Calculated properties

Formula & Space group & System & Method & Remark & Result & experimental value \\
\hline
barium silver yttrium oxide Ba$_4$AgYO$_6$ & Cmcm & at 20 GPa & r²SCAN & - & effective mass of electrons 0.64 mₑ & - \\
strontium chromium oxide SrCrO$_4$ & I4$_1$/a & - & r²SCAN & - & pressure derivative of the band gap -2.0 meV/GPa; calculated derivative of the band gap with respect to ln V 0.16 eV; calculated dE_g^dir/d ln V 0.20 eV; B 77.3 GPa & SrCrO4 (P21/c): pressure slope of the gap 17 meV/GPa (give or take 5, of the indirect edge, by optical absorption, on a single crystal) \\
RuAsTe & P21/c & As vacancy & r2SCAN with HSE06 band edges & further charges may be stable & photoluminescence linewidth at 300 K for recombination of a conduction-band electron with the defect in charge state 0 0.23 eV & - \\
lithium strontium copper fluoride Li$_4$SrCu$_3$F$_{12}$ & Im$\bar{3}$ & - & r2SCAN+U & - & electric field gradient V$_{zz}$ at Li 0.066 ×10²¹ V/m²; quadrupole asymmetry parameter for lithium 0.00; magnitude of C$_Q$(Li) 0.064 MHz; highest zero-field quadrupole resonance frequency of the Li nuclei 0.032 MHz; electric field gradient V$_{zz}$ at Sr 0.00 ×10²¹ V/m²; electric field gradient V$_{zz}$ at Cu -16.2 ×10²¹ V/m² & - \\
intermetallic Mg$_2$Sc$_2$Nb & I4/mmm & - & OFR2 & - & ΔE$_f$ 0.02 eV atom⁻¹ & - \\
calcium gallium germanide Ca$_2$GaGe$_3$ & Cm & - & r²SCAN & - & free-carrier plasma energy without interband screening 3.98 eV; minimum unscreened plasma energy over polarizations 3.63 eV; position of the lowest plasmon resonance 14.28 eV; solar absorptance of an opaque sample 43 %; luminous transmittance of a 10 nm thick film 21 %; hyperbolic bandwidth 0.00 eV & - \\
gallium silicide Ga$_2$Si & C2/m & on the lattice of Ga2Al & HSE & - & calculated E$_g$ 0.00 eV & - \\
intermetallic BaPdSn$_2$ & R$\bar{3}$m & - & r²SCAN & - & electric field gradient V$_{zz}$ at Ba 0.77 ×10²¹ V/m²; quadrupole asymmetry parameter for barium 0.00; magnitude of C$_Q$(Ba) 4.38 MHz; highest zero-field quadrupole resonance frequency of the Ba nuclei 2.19 MHz; electric field gradient V$_{zz}$ at Pd 2.77 ×10²¹ V/m²; quadrupole asymmetry parameter for palladium 0.00 & - \\
Ag$_2$TeI$_8$ & C2/m & - & r2SCAN+rVV10 & - & calculated E$_g$^dir 0.82 eV; calculated electronic band gap E$_g$ with SOC included 0.63 eV & - \\
R$\bar{3}$m NaScO$_2$ (0001)/P$\bar{3}$m1 Rb$_2$PtC$_2$ (10$\bar{1}$0) & - & - & r2SCAN+rVV10 with HSE06 band edges & - & VBO (NaScO$_2$ − Rb$_2$PtC$_2$) -1.65 eV; CBO (NaScO$_2$ − Rb$_2$PtC$_2$) 2.65 eV & - \\
Ag2S2O7 & P-1 & - & r²SCAN & without LO-TO splitting & highest phonon wavenumber at q = 0 (without LO–TO splitting) 1261 cm^-1 & - \\
I$\bar{4}$2d CuGaTe$_2$ (110)/F$\bar{4}$3m NbFeSb (110) & - & - & r2SCAN+rVV10 with HSE06 band edges & - & VBO (CuGaTe$_2$ − NbFeSb) -0.280 eV; CBO (CuGaTe$_2$ − NbFeSb) -0.337 eV & - \\
lanthanum zinc silicide LaZnSi & P$\bar{6}$m2 & - & HISS & - & average volume per atom 22.6 Å^3/atom & - \\
potassium iridium silicide KIrSi & P4/nmm & - & HSE & - & calculated E$_g$ 0.00 eV & - \\
Nb$_4$S$_3$Se$_5$ & P3m1 & +2.4% uniaxial strain along [1-100] & HSE06+D3(BJ) & - & average volume per atom 20.0 Å^3/atom & - \\
wurtzite BeS & - & - & r²SCAN & - & K$_0$ 97 GPa & BeS (F-43m): bulk modulus 105 GPa \\
PdBaTeO$_6$ & P312 & $\mathrm{O_{i}}$ & r2SCAN with HSE06 band edges & - & unpaired electron count at charge +1 1; unpaired electron count at charge 0 0.00 & - \\
YNi2 & Fd-3m & (111) surface, ending in half a plane of Ni over Y & r²SCAN & - & surface energy σ 1.68 J/m2 & - \\
Cs2LiNp3O12 & R-3m & - & r²SCAN & - & magnitude of C$_Q$(Li) 0.020 MHz; highest zero-field quadrupole resonance frequency of the Li nuclei 0.010 MHz; electric field gradient V$_{zz}$ at Np 115 ×10²¹ V/m²; quadrupole asymmetry parameter for neptunium 0.16 & - \\
cerium thorium oxide CeThO$_4$ & Fd$\bar{3}$m & ion: Cu, by: interstitial, directions: 1 & r2SCAN (on a learned potential's structures, which DFT didn't relax again where its forces were small, with any size correction from that potential's own relaxations) & here with no correction for the supercell's size & diffusion barrier of interstitial copper along the most favourable path 2.52 eV & - \\
P3$_1$21 GeO$_2$ (10$\bar{1}$0)/P2$_1$ HfZrO$_4$ (10$\bar{2}$) [ferroelectric hafnia (210)] & - & - & r2SCAN+rVV10 & - & work of interfacial separation 2.67 J/m2; d$_{min}$ (film–substrate) 1.76 Å; interfacial dipole 0.68 eV & - \\
copper magnesium fluoride CuMgF$_5$ & C2/c & $\mathrm{V_{F}}$ (q = 0), site 8f at 0.02 0.31 0.97, F-rich & r²SCAN & - & formation enthalpy 1.87 eV & - \\
thallium cerium zinc selenide TlCeZnSe$_3$ & Cmcm & - & r2SCAN+rVV10 & - & Zn–Se nearest-neighbor distance 2.43 Å; Ce–Se nearest-neighbor distance 2.96 Å; Tl–Se nearest-neighbor distance 3.35 Å & - \\
intermetallic IrNi$_5$(010) surface & Amm2 & 6.4 Å film & DFT-LDA & - & E$_{vac}$ − E$_F$ 4.53 eV & - \\